Calculated properties

a tetragonal InGaP2(001) [zincblende (100)]/cubic NaCl(100) junction was studied in r²SCAN+rVV10, where its work of separation equals 0.509 J/m^2, its shortest nearest-neighbor distance across the interface equals 2.99 angstrom and its interfacial dipole energy equals 1.14 eV.
Within HSE12s, hexagonal SnRe3Ge2 in P6/mmm (remark: without LO-TO splitting) is found to have a top zone-centre optical mode of 275 1/cm.
Within HSE06, tetragonal NiIr5 in P4/mmm (ε_biax = -2% in the (110) plane) (remark: without LO-TO splitting) is found to have a top zone-centre optical mode of 297 1/cm.
Sr5Al2Sn7 in C2/m was studied in r2SCAN, where its first-neighbor distance r(Al–Sn) equals 2.61 angstrom, its Sn–Sn nearest-neighbor distance equals 2.88 angstrom and its first-neighbor distance r(Sr–Sn) equals 3.30 angstrom.
CrGe4 in P-3m1 was studied in r2SCAN, where its volume per atom equals 21 Å^3/atom.
Within r2SCAN, the (001) face of orthorhombic ScGe2 in Cmcm (top layer ScGe2, then ScGe2) is found to have an outward shift δz of outer Sc atoms with respect to mid-slab of 0.03 angstrom.
Experimentally, HfSiO4 (I41/amd) has a density of 6.97 g/cm³ (hafnon (zircon type)). Experimentally, HfSiO4 (amorphous) has a band gap of 6.0 eV. Within HSE06, zircon-type HfSiO4 is found to have a computed minimum vertical gap between the valence and conduction bands of 7.61 eV, a computed band gap with SOC of 7.24 eV, a density ρ of 6.94 g/cc and a ΔE vs. competing phases of -22 meV/atom.
Within r2SCAN, monoclinic Cu2BaF7 in C2/c is found to have a largest local spin moment inside an integration sphere of 1.01 Bohr magnetons and an energy of the lowest competing magnetic order relative to the lowest altermagnetic order of -32 meV per magnetic atom.
Within r2SCAN, hexagonal IrRuInBa3O9 in P6_3mc is found to have an elastic stiffness C11 of 215 GPa, an elastic stiffness C12 of 81.4 GPa, an elastic stiffness C13 of 80.8 GPa, an elastic stiffness C33 of 235 GPa and an elastic stiffness C44 of 22.1 GPa.
Experiment gives Co (P63/mmc) a linear thermal expansion coefficient of 12 10⁻⁶/K (at STP) and a Grüneisen parameter of 1.87 (298 K, from expansion, compressibility and heat capacity). Within r2SCAN, hcp Co in P63/mmc is found to have an average linear thermal expansivity at T = 300 K of 15.4 ppm/°C, a coefficient of thermal expansion at 300 K in the full quasiharmonic approximation of 17.4 ppm/°C, an electronic part of the thermal expansion of 0.2 ppm/°C, an average Gruneisen parameter at 300 K of 2.80, a thermal pressure slope αV·KT at 300 K of 10.3 MPa/K and a ΔVZP/V_static of 0.66 % of volume.
Within TASK, YRhGeO5 in Pbam is found to have a TASK-calculated energy separation between the lowest direct gap and the fundamental gap of 0.00 eV.
tetragonal PtS in P4_2/m was studied in r2SCAN, where its bulk modulus equals 159 GPa.
monoclinic SnZrSiO6 in Cm was studied in r²SCAN+rVV10, where its formation energy from the elements equals -2.8 eV/atom.
Within r²SCAN+U, Ba3FeSbO7 in I4mm is found to have a largest local spin moment inside an integration sphere of 3.84 Bohr magnetons.
monoclinic In2Te2S in C2/m was studied in r²SCAN+rVV10, where its mean net atomic charge of In from Bader analysis equals 1.01 e, its mean net atomic charge of Te from Bader analysis equals -0.56 e and its mean net atomic charge of S from Bader analysis equals -0.89 e.
When CuZn (Pm-3m) is measured, a = 2.958 Å. Within r²SCAN0, beta-brass (CuZn) in Pm-3m is found to have a cell length a of 2.931 angstrom.
Within r²SCAN+rVV10, monoclinic InZnGeAs3 in Cm (at 600 kelvin) is found to have a cubic anharmonic force as a percentage of the harmonic force at classical thermal displacements of 25, a percentage share of four-phonon interactions in the scattering of heat-conducting phonons of 19 and a percentage contribution of tunneling to thermal conductivity of 2.
Within LDA, tetragonal ZnPt2Y in I4/mmm is found to have a volume per atom of 17 Å^3/atom.
Within r2SCAN, the XPS Zr 3d signal of hexagonal Fe3Zr2Ge in P6_3/mmc (reference: zirconium, in space group 194) is found to have a XPS binding energy referenced to EF of 178.83 eV, a ΔBE of 0.03 eV, an initial-state contribution to the core-level shift of -0.14 eV and a core-hole screening contribution to the binding energy shift of 0.17 eV.
trigonal ZrAgNaCl6 in P-31c was studied in r²SCAN+rVV10 shifted to the HSE06 gap, where its direct absorption onset at α = 1 μm⁻¹ equals 3.92 eV, its computed onset–gap separation (E_onset − E_gap) equals 0.06 eV, its direct absorption onset at α = 10 μm⁻¹ equals 3.95 eV, its direct-transition absorption coefficient α(589 nm) equals 0.00 per μm and its ideal solar conversion efficiency of a 0.5 micron thick PV cell without phonon-assisted absorption equals 0.1 %.
cubic Ni4SnZr in F-43m (at a pressure of 2.5 GPa) was studied in vdW-DF2, where its softest optical mode frequency at q = 0 (negative if unstable) equals -42.83 1/cm.
monoclinic C13H21NO3 in P2_1 was studied in r²SCAN+rVV10, where its Pugh's ductility index (B/G) equals 1.76, its speed of sound (longitudinal) equals 3.81 km/s, its transverse elastic wave velocity vt equals 2.17 km/s, its Debye sound velocity vD equals 2.41 km/s, its θ_Debye equals 356 K and its κ_min equals 1.1 W/m·K.
Within r2SCAN, tetragonal PdBaGe3 in I4mm is found to have an a-axis resistivity at 300 K of 19 uOhm cm and a resistivity ρc at T = 300 K of 35 uOhm cm.
Within r2SCAN, ThCr2Si2-type BaCo2As2 in I4/mmm is found to have a total magnetic moment per atom of 0.0 μB/atom.
SrLa3Rh4O12 in Pm was studied in r2SCAN, where its Js equals 0.044 T and its spin polarization at the Fermi level equals -75 %.
Within r²SCAN with HSE06 band edges, V_O in orthorhombic Ga4BaO7 in Pmn2_1 (4b site (0.13, 0.72, 0.86), under growth conditions most favorable to the defect) (remark: further charges may be stable) is found to have a formation energy in the +2 charge state with the Fermi level at the valence band maximum of -4.98 eV, a formation energy in the +1 charge state with the Fermi level at the valence band maximum of -1.54 eV and a formation energy in the 0 charge state with the Fermi level at the valence band maximum of 0.31 eV.
The (010) face of monoclinic Al9Mn2 in P2_1/c (top layer a half layer of Al, then Al, MnAl, Al, Al, Al, MnAl, Al, 2 Al and Al) was studied in r2SCAN, where its sphere-integrated magnetisation of the outermost manganese atoms equals 3.33 Bohr magnetons.
tetragonal Fe2TaTi in P4/mmm was studied in r²SCAN + SOC, where its magnetic anisotropy energy density equals 1.06 MJ/m³, its magnetocrystalline anisotropy energy equals 0.18 meV per magnetic atom, its μ₀H_a equals 11 T, its κ (magnetic hardness) equals 4.85, its upper limit of the energy product equals 11 kJ/m³ and its spin magnetization equals 0.24 T.
FeGaAl in I4mm (at 6 GPa) was studied in OFR2 (remark: doubtful: the gap is so narrow that the bands may be crossed or inverted), where its computed bandgap energy equals 0.1 eV.
Within r2SCAN, cubic Fe4MnNb in F-43m is found to have a plasma frequency ωp of 3.04 eV, a vF,rms of 3.24 ×10⁵ m/s, a ρλ of 19.5 ×10⁻¹⁶ Ω m² and a transport spin polarization of 23 %.
Within r2SCAN, triclinic NiAg2GeS4 in P1 is found to have an average phonon frequency of the Ag atoms of 70 1/cm, an average phonon frequency of the Ni atoms of 168 1/cm, an average phonon frequency of the Ge atoms of 200 1/cm and an average phonon frequency of the S atoms of 255 1/cm.
Ca3Pd8Zn in R3m was studied in r2SCAN, where its optical absorption per unit volume of a small spherical particle in water between 400 and 700 nm equals 21 μm²/μm³ and its optical absorption per unit volume of a small spherical particle in water between 700 and 1350 nm equals 4.5 μm²/μm³.